First-principles data

r2SCAN predicts that Ag3AsO4 in C2/c, no. 15 has a volume of 14.7 Å³/atom. When Ag3AsO4 (P-43n) is measured, the volume is 14.31 Å³/atom (diffraction).
r2SCAN gives Cu2ZnSiTe2S2 in C2 a distance to the next valence band of 0.01 eV.
r²SCAN, from the Fermi surface gives κ-Zr9Mo4Co a mean plasma frequency of 1.96 eV.
r2SCAN predicts that intermetallic Mg2ZrCo9 in R-3m, no. 166 has a volume of 13.0 Å³/atom.
PBEsol predicts that Hf2CrB6 in P-31m has a density of states within about 0.4 eV of the Fermi level of 0.268 states/eV per atom, a spin polarisation near the Fermi level of 38.64 % and a largest spin moment on one atom of 1.792 μB.
r²SCAN+rVV10 gives ordered YSb0.5P0.5 in R-3m, no. 166 a mean Bader basin volume (Y) of 15.9 Å³, a mean Bader basin volume (Sb) of 39.5 Å³ and a mean Bader basin volume (P) of 32.4 Å³.
HSE06 predicts that Ba2SnTe2Se2 in P21/m, no. 11 has a calculated least direct gap of 1.59 eV, a calculated band gap with spin-orbit coupling of 1.31 eV and a calculated least direct gap with spin-orbit coupling of 1.47 eV.
r2SCAN predicts that BaNiScS3 (barium nickel scandium sulfide) in Cmcm, no. 63 has a states at the Fermi level of 0.22 per eV per atom.
r2SCAN predicts that a neutral O monovacancy in BiInO3 (bismuth indium oxide) in Pna21, no. 33 (Wyckoff position 4a at (0.05, 0.61, 0.46), O-rich limit) has a unrelaxed formation energy of 4.34 eV and a change of net moment of 0.0 μB.
HSE06 + SOC gives InP/Hg0.125Cd0.75Mg0.125S on InP(110) a hole barrier from the first layer into the second of 0.861 eV, a calculated first layer's gap of 1.38 eV and a calculated second layer's gap of 2.02 eV.
HSE06 predicts that FrNiInF6 in Imma has a sizes of the largest moments within atomic spheres (Ni) of 1.75 μB.
r2SCAN gives a (001)-oriented surface of La2Zr2O5Se2 in I4/mmm, no. 139 (top layer Se, then La, from the bulk band edges) a surface ionization energy of 6.11 eV.